Simulation summary

Crystal; Space group; Functional; Incompressibility [GPa]; measured
NbTi₅C₃; C2/m; DFT (r2SCAN); 202; -
CaFeSi; P-6m2; DFT (r2SCAN); 59; -
InAu₂Y₂; P4/mbm; DFT (r2SCAN); 89; -
MgTb₂Ge₂; P4/mbm; DFT (r2SCAN); 79; -
AlLuO₃; P6₃/mmc; DFT (r2SCAN); 200; -
TaAlO₄; I4₁md; DFT (r2SCAN); 238; -
RhSrAsO₆; P312; DFT (r2SCAN); 113; -
Fe3Co; P-1; DFT (r2SCAN); 197; -
BaMoO4; I41/amd; PET-OMAD-S (machine-learned potential); 54; BaMoO4 (scheelite, I41/a): bulk modulus = 56 GPa (high-pressure synchrotron powder X-ray diffraction)
HgScOSe; C2/m; DFT (r2SCAN); 46; -
Ca₅Sb₄; Cmce; r²SCAN+rVV10; 42; -
NbCr2InB4; Pmmm; DFT-PBEsol; 220; -
C16 Zr2Ni; I4/mcm; optB86b-vdW; 127; bulk modulus = 119 GPa (CuAl2 (C16) type, extrapolated to 0 K)
InAu₂; C2/m; MACE-MPA-0 (machine-learned potential); 83; -
Ca2HoTaO6; P21/c; DFT (r2SCAN); 157; -
InZnMgSc; Pmmm; DFT (r2SCAN); 66; -
Sm₂BaTe₄; Pnma; r²SCAN+rVV10; 41; -
PdTiBaAs₂; I4̄m2; DFT (r2SCAN); 66; -
Li4GeO4; Cmcm; DFT (r2SCAN); 91; -
La₆As₂PTe₃; C2/m; r²SCAN+rVV10; 67; -
cubic Laves phase LaAl2; Fd-3m; DFT-PBEsol; 72; bulk modulus = 69 GPa
Rh₉WTa₂; P4/mmm; DFT (r2SCAN); 294; -
Zr2TiInN; P4/mmm; DFT (r2SCAN); 150; -
KTiS2; R-3m; DFT (r2SCAN); 59; -